ordered Ga₀.₅Al₀.₅N (#123), +1.5% uniaxial strain along [100] | DFT-r2SCAN | directionally averaged lattice thermal conductivity κ_L at 300 K 23.50 W m-1 K-1 | κ_L perpendicular to c at 300 K 24.34 W m-1 K-1 | κ_L,c(300 K) 21.81 W m-1 K-1 | average lattice thermal conductivity of the isotopically pure crystal at 300 K 23.65 W m-1 K-1
rock-salt MgSe (Fm-3m) | DFT-r2SCAN | directionally averaged lattice thermal conductivity κ_L at 300 K 11.64 W m-1 K-1 | average lattice thermal conductivity of the isotopically pure crystal at 300 K 12.03 W m-1 K-1
ordered Mg₀.₈Zn₀.₂O (#87) | DFT-r2SCAN | directionally averaged lattice thermal conductivity κ_L at 300 K 19.80 W m-1 K-1 | κ_L perpendicular to c at 300 K 19.51 W m-1 K-1 | κ_L,c(300 K) 20.37 W m-1 K-1 | average lattice thermal conductivity of the isotopically pure crystal at 300 K 20.47 W m-1 K-1
Sr₄O₃ (#215) | PET-OMat-S+D3(BJ) (machine-learned potential) | directionally averaged lattice thermal conductivity κ_L at 300 K 11.84 W m-1 K-1 | average lattice thermal conductivity of the isotopically pure crystal at 300 K 11.94 W m-1 K-1
cubic CdS (#216) | DFT-r2SCAN | directionally averaged lattice thermal conductivity κ_L at 300 K 16.24 W m-1 K-1 | average lattice thermal conductivity of the isotopically pure crystal at 300 K 17.14 W m-1 K-1 [experiment: CdS (P63mc): thermal conductivity 20 W/(m K) (283 K, handbook value)]
AlN (#136), -2% biaxial strain in the (110) plane | PET-MAD-S 1.6+D3(BJ) (machine-learned potential) | directionally averaged lattice thermal conductivity κ_L at 300 K 239.7 W m-1 K-1 | κ_L perpendicular to c at 300 K 205.9 W m-1 K-1 | κ_L,c(300 K) 307.4 W m-1 K-1 | average lattice thermal conductivity of the isotopically pure crystal at 300 K 240.0 W m-1 K-1 [experiment: unstrained AlN (phase not stated): thermal conductivity 180 W/(m K) (ceramic, sintered with 8% Y2O3, yttrium aluminate second phase); unstrained AlN (wurtzite, P63mc): thermal conductivity 2.5 W/(cm K) (single crystal, 300 K), thermal conductivity 285 W/(m K) (300 K, highest measured value)]
ordered Mg₀.₂₅Cd₀.₂₅Hg₀.₅Se (#121) | DFT-r2SCAN (remark: doubtful: two programs disagree under PBEsol) | directionally averaged lattice thermal conductivity κ_L at 300 K 0.918 W m-1 K-1 | κ_L perpendicular to c at 300 K 1.039 W m-1 K-1 | κ_L,c(300 K) 0.677 W m-1 K-1 | average lattice thermal conductivity of the isotopically pure crystal at 300 K 0.924 W m-1 K-1